DFT results

B2 LuAu (Pm-3m) by PBE → formation energy per atom -0.9 eV/atom
triclinic Rb(AsF3)(BF4) (P1), gap: G0W0 by the Bethe-Salpeter equation (on r²SCAN's bands) → lowest singlet exciton binding energy from the Bethe–Salpeter equation 2.840 eV, splitting between the lowest singlet and the lowest bright exciton 0.000 meV, energy of the first non-dark singlet exciton relative to the lowest singlet 0.000 meV, total oscillator strength density of the lowest-lying bright exciton 1.60 per nm³, polarization-maximized oscillator strength of the lowest bright excitonic transition 4.8 per nm³, energy of the lowest singlet exciton relative to the lowest triplet 1950.1 meV
rock salt YS (Fm-3m) by PET-OMAD-S (machine-learned potential) → modulus of rigidity (Hill average) 40.73 GPa, VRH-averaged elastic modulus E 107.1 GPa, elastic stiffness coefficient c11 244.8 GPa, elastic stiffness coefficient c12 21.95 GPa, elastic stiffness coefficient c44 17.50 GPa, VRH Poisson's ratio 0.315 [lab value: shear modulus 48.88 GPa (NaCl type, polycrystal), Young's modulus 125.5 GPa (single crystal, isotropic average of ultrasonic single-crystal elastic constants), C11 250 GPa, C12 20 GPa, C44 30 GPa, Poisson's ratio 0.284 (NaCl type, polycrystal)]
hexagonal Ti (P6/mmm), (0001) biaxial strain, ε = -1% by PBEsol → lattice parameter a 4.469 Å, c lattice constant 2.813 Å, D_calc 4.901 g/cm3, average nearest-neighbor distance 2.658 Å, smallest first-neighbour distance of titanium 2.580 Å, largest Ti–ligand distance in the first coordination shell 2.939 Å [lab value: unstrained Ti (P63/mmc): density 4.5 g/cm³ (298 K); unstrained Ti (ω, hP2, P6/mmm): a = 4.625, c = 2.813 Å (metastable, decompressed)]
rhombohedral TiSiC2 (R3m) by PET-OMat-S (machine-learned potential) (remark: without LO-TO splitting) → highest optical phonon frequency at Γ 733 1/cm
NiAs-type SnCu, uniaxial strain ε = +1% along [0001] by LDA → DOS near E_F (about ±0.2 eV) 0.322 states/eV per atom, mean Fermi velocity ⟨v_F⟩ 11.62 10⁵ m/s, energy relative to the unstrained structure 0.651 meV/atom
BeHfSi (P63/mmc) by PBEsol → formation energy per atom -0.7 eV/atom
beta-Li3PO4 by HSE06 → calculated band-gap energy 8.1 eV [lab value: Li3PO4 (Pnma): optical gap 8.16 eV (single crystal, 293 K, optical absorption edge at K = 100 cm-1)]
orthorhombic LiAgVO4 (Imma) by r²SCAN+U → D_calc 4.74 g/cm3, decomposition energy ΔE_d (compound minus competing phases) 68 meV/atom
orthorhombic LaIrSe3 (Pnma) by r²SCAN+rVV10 → formation energy per atom -1.3 eV/atom
orthorhombic LiLaSnGe (Cmcm) by r²SCAN → formation energy per atom -0.7 eV/atom
LiBO2 (Pmc21) by r²SCAN → total magnetic moment per atom 0.0 μ_B/atom
hexagonal TiMoCu2 (P-6m2), at the lattice parameters of TiTaCu2 by WC → DOS near E_F (about ±0.2 eV) 1.089 states/eV per atom
NaCl-type CdTe by PBEsol → DOS near E_F (about ±0.2 eV) 0.435 states/eV per atom, mean Fermi velocity ⟨v_F⟩ 5.902 10⁵ m/s, modulus of rigidity (Hill average) 22.07 GPa, VRH-averaged elastic modulus E 58.60 GPa, energy relative to zinc blende 122.4 meV/atom, VRH Poisson's ratio 0.328 [lab value: CdTe (F-43m): shear modulus 14 GPa (polycrystal, 298 K), Young's modulus 36.5 GPa (polycrystal, 298 K, hot-pressed); CdTe (zincblende, F-43m): Poisson's ratio 0.41]
cubic ordered In0.25Al0.75As (P-43m) by PBEsol → modulus of rigidity (Hill average) 35.50 GPa, VRH-averaged elastic modulus E 90.71 GPa, elastic stiffness coefficient c11 99.84 GPa, elastic stiffness coefficient c12 52.04 GPa, elastic stiffness coefficient c44 46.28 GPa
rhombohedral HfVMoC2 (R3m) by PBEsol → wavenumber of the lowest-lying optical phonon at the Brillouin zone centre (negative if imaginary) 115.8 1/cm, ab-plane electron-phonon resistivity at 300 K 21.70 μΩ-cm, ρ_c (phonon-limited, 300 K) 23.47 μΩ-cm, electron-phonon interaction constant lambda 0.324, 300 K electron mean free path 8.086 nm
tetragonal CsVOF3 (P4bm) by r²SCAN+rVV10 → max. atomic moment 0.73 Bohr magnetons, saturation magnetisation μ_0M_s 0.00 T, energy advantage of parallel spin alignment over the best alternative arrangement -10.5 meV per magnetic atom
cubic Mg2CoH6 (Fm-3m) by r²SCAN → formation energy per atom -0.2 eV/atom
tetragonal KFePdF6 (P4mm) by r²SCAN+U → max. atomic moment 3.93 Bohr magnetons, saturation magnetisation μ_0M_s 0.00 T, energy advantage of parallel spin alignment over the best alternative arrangement -93 meV per magnetic atom
tetragonal ScTaS4 (I-4) by r²SCAN → total magnetic moment per atom 0.0 μ_B/atom
rhombohedral RbIrS2 (R-3m) by PBE → D_calc 6.62 g/cm3, decomposition energy ΔE_d (compound minus competing phases) -56 meV/atom, cohesive energy (E_coh) 4.23 eV/atom
zinc blende BN, uniaxial strain ε = -2.4% along [110] by PBEsol → calculated smallest direct gap 8.398 eV [lab value: BN (hexagonal (h-BN), P63/mmc): smallest direct gap 6.4 eV (film, 300 K, photocurrent spectroscopy)]
Sc2RhO2 (I4/mmm) by r²SCAN+rVV10 → hyperbolic bandwidth 1.07 eV, C* value in CIELAB colour space 2, L* 56, a* 1, b* value -1, smallest principal value of ħω_p 1.67 eV
Pb2DyTaO6 (R3) by PBEsol (remark: 4f moments left out) → total magnetic moment per atom 0.0 μ_B/atom
Nb4CuBe (P4/mcc) by r²SCAN with the coupling to phonons → electronic specific heat coefficient γ calculated with r2SCAN 15.09 mJ/(mol K²)
cubic UON (F-43m) by r²SCAN → mean atomic volume 13 Å^3/atom
trigonal Lu2RhCl2 (P-3m1) by r²SCAN+rVV10 → mean atomic volume 23 Å^3/atom
monoclinic KTiTaO5 (P21/m) by r²SCAN → formation energy per atom -3.0 eV/atom
monoclinic Cs3InBr6 (P21/c) by PBE → D_calc 3.70 g/cm3, decomposition energy ΔE_d (compound minus competing phases) 6 meV/atom, cohesive energy (E_coh) 2.73 eV/atom
rhombohedral NaScS2 (R-3m) by LDA → wavenumber of the lowest-lying optical phonon at the Brillouin zone centre (negative if imaginary) 152.3 1/cm
triclinic Ca3Ni5Ga (P-1) by r²SCAN → D_calc 5.69 g/cm3, decomposition energy ΔE_d (compound minus competing phases) 14 meV/atom, cohesive energy (E_coh) 3.82 eV/atom, density of states at the Fermi level 0.40 per eV per atom
Sn8Si17O32S18 (P-3m1) by r²SCAN+rVV10 → calculated direct band gap 1.75 eV